Computed values

emplectite (BiCuS2) / r2SCAN+rVV10 / Cu quadrupolar coupling constant CQ (absolute value) 1.21 MHz / highest nuclear quadrupole resonance frequency of copper 0.618 MHz
SrCa3Ru2O8 (Iba2) / r²SCAN / density of electronic states at εF 0.19 per eV per atom
AgCuF4 (P21/c, no. 14) / r²SCAN / elastic tensor component C11 104 GPa / elastic tensor component C12 61.1 GPa / elastic tensor component C13 50.7 GPa / elastic tensor component C22 75.8 GPa / elastic tensor component C23 33.4 GPa / elastic tensor component C33 92.6 GPa
CuIn2PS2 (I-4m2, no. 119), O substituting for P, in the growth limit that most favours this defect / r2SCAN with HSE06 band edges (remark: further charges may be stable) / E_f(q = -1, EF = E_VBM) 2.30 eV
CaVSi2O6 (C2/c, no. 15) / r2SCAN+U / shear modulus G 65 GPa / modulus of elasticity in tension 164 GPa
F-43m InSb(110) on Fd-3m Si(110) / r2SCAN+rVV10 with HSE06 band edges / valence band offset Ev(InSb) − Ev(Si) 0.121 eV / conduction band offset Ec(InSb) − Ec(Si) -0.906 eV [measured: the interface of Si with InSb: valence band offset = 0 eV (in size), conduction band offset = 0.94 eV (in size, (110) face, amorphous Si overlayer, photoemission)]
NaCu2PSe4 (I-42m, no. 121) / r²SCAN / ρ 4.61 g/cc / E_hull (compound itself excluded from the hull) 27 meV atom⁻¹ / E_coh per atom 3.22 eV/atom
Ba3La7Cr7Ti3O30 (P1, no. 1) / r2SCAN+U / hole mass 2° off the a-axis 6.1 mₑ / mh* along b 10 mₑ / out-of-plane hole effective mass (⊥ ab) 43 mₑ
(01-12)-oriented Mg4TeSe3 surface (R-3m, no. 166) / r2SCAN+rVV10 / surface energy 0.6 J/m²
PtOF2 (Pca21), S on F's site, site 4a at 0.16 0.73 0.17, in equilibrium with the phases into which the crystal would decompose / r2SCAN+rVV10 with HSE06 band edges / defect formation energy at mid-gap 3.20 eV
WSeS (tungsten sulfoselenide) (R3m, no. 160) / HSE06+D3 / theoretical min. direct gap 2.41 eV / bandgap calculated with spin–orbit coupling (SOC) 1.08 eV / ρ 9.19 g/cc / E_hull (compound itself excluded from the hull) 7 meV atom⁻¹ [measured: WSeS (R3m): optical gap = 1.77 eV (film, 1 layer, 295 K, micro-photoluminescence peak); WSeS (alloy, P63/mmc): optical gap = 1.77 eV (1 layer, micro-photoluminescence peak)]
SrCuCoF6 (C2, no. 5) / r2SCAN+U / volume 14 Å³ per atom
CH4N2Se (P-421m), +2% biaxial strain in the (001) plane / LDA / mh* (harmonic average over directions) 2.269 mₑ
amorphous hafnium tantalum oxide (Ta/(Hf+Ta) = 0.09) / r2SCAN+rVV10 (remark: a learned potential made the glass) / mass density 9.337 g/cc / modulus of elasticity in tension 148.745 GPa / average cation coordination number 6.456 / mean bond distance 2.098 Å / formation energy relative to the pure elements -3.659 eV/atom
Ca2Pt2Ge (Fdd2, no. 43) / r²SCAN / absorption cross section per unit volume of a small sphere in water from 400 to 700 nm 23 μm²/μm³ / absorption cross section per unit volume of a small sphere in water from 700 to 1350 nm 4.9 μm²/μm³
Ba3Ca3Bi2SbH3 (R32, no. 155) / LDA / bulk modulus 39 GPa
ZnIn2SnO6 (R-3, no. 148) / r²SCAN (remark: without LO-TO splitting) / highest Γ-point phonon frequency 657 cm^-1
SrRuVO6 (P3, no. 143), 600 K / r²SCAN / 50% thermal conductivity accumulation frequency 61 cm^-1 / 90% thermal conductivity accumulation frequency 176 cm^-1
MgAgInSn (Cm) / HSE06 / theoretical energy band gap 0.0 eV
C4H16Cl6N2Ti (Pnnm, no. 58) / r2SCAN+rVV10 / N-site Vzz 1.54 ×10²¹ V/m² / η of the EFG at N 1 / N quadrupolar coupling constant CQ (absolute value) 0.761 MHz / highest nuclear quadrupole resonance frequency of nitrogen 0.760 MHz / Ti-site Vzz -0.159 ×10²¹ V/m² / η of the EFG at Ti 0.62
CaMnN3 (Cmcm, no. 63) / r²SCAN / unscreened Drude ħω_p 2.30 eV / unscreened plasma energy (minimum over polarisation directions) 0.96 eV / lowest plasmon excitation energy 5.47 eV / total solar absorptance of an opaque surface 54 % / visible light transmittance of a 10 nm film 32 % / energy width ΔE of the hyperbolic window 0.00 eV
MnNi5 (Cm, no. 8) / r2SCAN + SOC / spin magnetization 1.27 T
Ti2Fe2Zn (Immm, no. 71) / r²SCAN / maximum ρλ over the transport axes 14.5 ×10⁻¹⁶ Ω m² / transport spin polarisation 25 %
orthorhombic zinc germanium nitride / r²SCAN / mean coefficient of linear thermal expansion at 1000 K 6.9 10⁻⁶/K / mean coefficient of linear thermal expansion at 1300 K 7.0 10⁻⁶/K
FePd5P (P4/mmm, no. 123) / r²SCAN / density of electronic states at εF 0.26 per eV per atom
LaHICl (P63mc, no. 186) / r2SCAN+rVV10 / Bader volume averaged over La sites 20.4 Å3 / Bader volume averaged over H sites 8.8 Å3 / Bader volume averaged over I sites 43.6 Å3 / Bader volume averaged over Cl sites 31.5 Å3
NaLi2Tl3Br6 (C2/m) / r2SCAN+rVV10 / Na-site Vzz 0.36 ×10²¹ V/m² / η of the EFG at Na 0.07 / Na quadrupolar coupling constant CQ (absolute value) 0.917 MHz / highest nuclear quadrupole resonance frequency of sodium 0.459 MHz / Li-site Vzz -0.035 ×10²¹ V/m² / η of the EFG at Li 0.69
In(101) on top of MgSiN2(100) (β-NaFeO2 structure) / r2SCAN+rVV10 with HSE06 band edges / Ec − EF at the interface 3.03 eV
Mg2Y2LuIn (P-3m1), -1.5% biaxial strain in the (0001) plane / PET-OMAD-S (machine-learned potential) (remark: without LO-TO splitting) / highest Γ-point phonon frequency 227 cm^-1
NaSnCl3 (Cmc21), on the lattice of NaSnBr3 / rVV10 (remark: without LO-TO splitting) / highest Γ-point phonon frequency 224 cm^-1
Mn6O11F (C2, no. 5) / r2SCAN+U / largest on-site spin moment (sphere-integrated) 2.78 μ_B
(10-10)-oriented La3Pt2NiIn3 surface (P-62m, no. 189), thickness t = 13.1 Å / HSE06 / density of states within about 0.2 eV of the Fermi energy 0.636 states/eV per atom